Computed values

We ran DFT-r2SCAN on CaC2-type yttrium dicarbide and found that its volumetric expansion from zero-point vibrations relative to the static lattice is 0.73 % of volume, its V(300 K) is 14.11 Å³/atom, its ρ(300 K) is 4.43 g/cc, its static bulk modulus is 114 GPa, its K(T = 0 K) is 110 GPa and its K(T = 300 K) is 108 GPa. Measurements on it find a volume of 13.95 Å³/atom (diffraction) and a density of 4.58 g/cm³ (X-ray density).